Calculated properties

[r2SCAN+rVV10 with HSE06 band edges] hexagonal Ru(0001) on a rhombohedral PrAlO3(0001) substrate (remark: this method failed a lab check: a barrier's change between two metals on one substrate; 4f levels left out): electron barrier = 1.70 eV, hole barrier = 3.74 eV
[MGGAC] orthorhombic Sr2Ag2AsPO8 (space group Amm2), +1% [010] uniaxial strain: computed smallest direct gap = 3.094 eV
[r2SCAN] monoclinic sodium thallium osmium oxide (Na2Tl2OsO6) (space group C2/m): computed least direct gap = 0.25 eV, computed band gap with spin-orbit coupling = 0.07 eV
[r2SCAN] CsCl-type PdAl, under biaxial strain of -0.8% in the (001) plane: computed band gap = 0.00 eV
[r2SCAN] monoclinic lithium calcium iridium oxide (LiCa2IrO6) (space group P2_1/c): sizes of spin moments (with spin-orbit coupling, Ir) = 0.68 μB, net spin moment (with spin-orbit coupling) = 1.83 μB per formula unit
[HSE06] Ruddlesden–Popper Sr3Sn2O7 (space group Cmc2_1): volume = 14.2 Å³ per atom [observed: Sr3Sn2O7 (Cmcm): volume 14.12 Å³/atom (diffraction)]
[r2SCAN] orthorhombic calcium platinum silicide (Ca2Pt3Si5) (space group Ibam): field gradient Vzz (Ca) = 1.42 ×10²¹ V/m², field gradient's asymmetry (Ca) = 0.90, quadrupole coupling size (Ca) = 1.40 MHz, highest NQR line (Ca) = 0.275 MHz
[r2SCAN+rVV10 with HSE06 band edges] CaZrO3(001)/CoAl(110) interface: electron barrier = 1.86 eV
[r2SCAN] triclinic zinc titanium nitride (Zn8Ti12N9) (space group P-1): bulk modulus = 156 GPa
[PBEsol] trigonal K3H2F (space group P-3m1): volume = 20.6 Å³ per atom
[r2SCAN] spinel Y2MgS4, at 600 kelvin: median free path (heat carriers) = 43 nm, median speed (heat carriers) = 2.7 km/s, median lifetime (heat carriers) = 16 ps
[r2SCAN] tetragonal V-Fe-Pt compound V2FePt (space group P4/mmm): mean interband ε2 from 800 to 2500 nm = 53
[r2SCAN with HSE06 band edges] tetragonal KNaNdTaO5 (space group P4/nmm) (remark: only lower bounds): p type limit above valence band = 1.12 eV, n type limit below conduction band = 0.00 eV
[r2SCANh] triclinic potassium titanium ruthenium sulfide (K12Ti11RuS30) (space group P1): volume = 24.1 Å³ per atom
[r2SCAN with HSE06 band edges] hexagonal bismuth tantalum oxide (BiTa7O19) (space group P-6c2), H interstitial (H_i), in the growth limit that most favours this defect: formation energy with Fermi level in mid gap = 0.10 eV
[HSE06] orthorhombic copper zinc platinum oxide (Cu5ZnPt2O8) (space group Immm), temperature: 300: share of the heat-carrying phonons' scattering that is by four-phonon collisions in HSE06 at 300 K = 15 %, free path beyond which half of the heat is carried at 300 K by the Boltzmann equation in HSE06 = 73.2 nm
[r2SCAN+rVV10 with HSE06 band edges] chalcopyrite CuAlTe2(110)/α-Ge3N4(10-10) heterojunction: valence offset (film less substrate) = 0.690 eV, conduction offset (film less substrate) = -1.02 eV
[r2SCAN+rVV10] orthorhombic calcium magnesium antimonide (CaMgSb2) (space group Pnma): interband ε2 (0.5 eV) = 20, interband ε2 (0.75 eV) = 21, interband ε2 (1 eV) = 17, interband ε2 (1.25 eV) = 16, interband ε2 (1.5 eV) = 19, interband ε2 (2 eV) = 8.3
[r2SCAN] PbZnF6 (space group R-3), at 300 K: lattice thermal conductivity within one 100 nm grain (a) = 3.0 W/(m K), lattice thermal conductivity within one 100 nm grain (b) = 3.0 W/(m K), lattice thermal conductivity within one 100 nm grain (c) = 4.0 W/(m K)
[r2SCAN with the coupling to phonons] hexagonal yttrium zirconium nickel phosphide (YZrNi2P2) (space group P6_3/mmc): Sommerfeld coefficient γ in r2SCAN, with any correction for spin-orbit coupling = 4.93 mJ/(mol K²)
[r2SCAN] tetragonal La-Cu-Ga compound La2CuGa (space group P4/mmm): absorption of a small sphere in water (400 to 700 nm) = 18 μm²/μm³, absorption of a small sphere in water (700 to 1350 nm) = 4.5 μm²/μm³
[r2SCAN+rVV10] tetragonal CuGaSe2(101) covered by Ruddlesden-Popper Ba2ZrS4(110): work of separation = 0.664 J/m², shortest distance across = 2.19 Å, interface dipole = 0.0572 eV
[r2SCAN] CaAlO(BO3) (space group Ccc2): elastic constant (C44) = 14.0 GPa, elastic constant (C55) = 43.0 GPa, elastic constant (C66) = 31.1 GPa
[r2SCAN+rVV10] rhombohedral Sb2TeSe2 (space group R-3m) (remark: without LO-TO splitting): highest zone-center phonon frequency = 195 cm⁻¹